Simulation summary

Calculations on CsF·2H2O in #26 with r²SCAN+rVV10 yield a computed electronic band gap of 5.80 eV. In experiments on HgCl2 (Pnma), the optical gap is 4.45 eV (300 K, optical absorption edge). With optB88-vdW, we obtain for mercury(II) chloride in #156 a computed electronic band gap of 1.82 eV. Calculations on the (1 0 1) ordered Zr2Ge0.5Si0.5 surface in #124 (8.3 Å thick) with r²SCAN+SOC yield a computed electronic band gap of 0.00 eV. With hybrid DFT (HSE06), we obtain for IrCoMg in #74 a computed electronic band gap of 0.00 eV. With hybrid DFT (HSE06), we obtain for Cs2PbGeO4 in Pmmn a computed electronic band gap of 4.14 eV. With DFT (r2SCAN), we obtain for Sn2Mn3Li3 in #12 a computed electronic band gap of 0.00 eV. With HISS+SOC, we obtain for ordered PbSe0.5S0.25Te0.25 in #8 (remark: doubtful: the k-points may have missed a band edge, or a crossing of bands) a computed electronic band gap of 0.81 eV. Calculations on LaLiS2 in #164 (with the lattice vectors of LiYS2) with hybrid DFT (HSE06) yield a computed electronic band gap of 2.47 eV. With DFT (r2SCAN), we obtain for Be2CdSe3 in #9 a computed electronic band gap of 2.88 eV. With hybrid DFT (HSE06), we obtain for zirconium molybdate in #31 (+1.6% equibiaxial strain in (001)) a computed electronic band gap of 4.70 eV. As measured, unstrained CuGaS2 (I-42d) has a band gap of 2.4 eV. With PBE0, we obtain for chalcopyrite copper gallium disulfide in #122 (+1.5% [100] uniaxial strain) a computed electronic band gap of 2.82 eV. With hybrid DFT (HSE06), we obtain for MoNb7 in #139 a computed electronic band gap of 0.00 eV.